First-principles data

intermetallic Y5Sn13 [#71] by r2SCAN => formation energy relative to the convex hull 12 meV atom⁻¹, E_coh 4.02 eV per atom, electronic DOS g(EF) 0.37 per eV per atom, Sommerfeld parameter γ from the bare DOS at EF 15.5 mJ/(mol K²), D_calc 6.96 g/cm^3, DFT+SOC formation energy -0.522 eV per atom
intermetallic Ta4Mo3 [#139] by r2SCAN => formation energy relative to the convex hull 3 meV atom⁻¹, E_coh 7.14 eV per atom, electronic DOS g(EF) 0.88 per eV per atom, Sommerfeld parameter γ from the bare DOS at EF 14.49 mJ/(mol K²), D_calc 14.27 g/cm^3, DFT+SOC formation energy -0.188 eV per atom
barium cobalt nickel germanide BaCoNiGe2 [#119] by r2SCAN => formation energy relative to the convex hull 30 meV atom⁻¹, E_coh 4.26 eV per atom, electronic DOS g(EF) 0.40 per eV per atom, Sommerfeld parameter γ from the bare DOS at EF 4.65 mJ/(mol K²), D_calc 6.56 g/cm^3
silver zinc indium fluoride AgZnInF6 [#163] by r2SCAN => heat capacity at constant volume (50 K) 56.7 J/(mol K), heat capacity at constant volume (100 K) 110.7 J/(mol K), heat capacity at constant volume (200 K) 171.9 J/(mol K), heat capacity at constant volume (298 K) 196.2 J/(mol K), heat capacity at constant volume (600 K) 216.9 J/(mol K), heat capacity at constant volume (1000 K) 221.4 J/(mol K)
intermetallic Pd3AgAu2 [#65] by r2SCAN => formation energy relative to the convex hull 18 meV atom⁻¹, E_coh 3.76 eV per atom, electronic DOS g(EF) 0.45 per eV per atom, Sommerfeld parameter γ from the bare DOS at EF 6.36 mJ/(mol K²), D_calc 14.12 g/cm^3, DFT+SOC formation energy -0.095 eV per atom
zircon-type lutetium(III) phosphate (LuPO4) by PBEsol => direction-averaged CLTE at 300 K 4.543 ppm/K, linear thermal expansion coefficient perpendicular to the c axis at 300 K 4.167 ppm/K, linear thermal expansion coefficient parallel to the c axis at 300 K 5.295 ppm/K, average Grüneisen parameter at 300 K 0.861, heat capacity Cp at 300 K 100.98 J/(mol K), entropy S at T = 298.15 K 99.42 J/(mol K); vs measured: linear thermal expansion coefficient 6.2 10⁻⁶/K (zircon, 293 to 1273 K, dilatometer), linear thermal expansion coefficient 6 10⁻⁶/K (in the basal plane, 298 to 1273 K, high-temperature powder XRD), linear thermal expansion coefficient 7.25 10⁻⁶/K (zircon, along c, 298 to 1273 K, high-temperature XRD), heat capacity 99.72 J/(mol K) (298.15 K, fit to adiabatic and drop calorimetry), standard entropy 99.72 J/(mol K) (298.15 K, adiabatic calorimetry)
intermetallic Dy11Ni4In9 [#65] by r2SCAN => formation energy relative to the convex hull 0.0 meV atom⁻¹, electronic DOS g(EF) 0.50 per eV per atom, Sommerfeld parameter γ from the bare DOS at EF 28.1 mJ/(mol K²), D_calc 9.07 g/cm^3
intermetallic PtPd2Au [#123] by PBEsol+DMFT => Sommerfeld coefficient γ 15.476 mJ/(mol K²)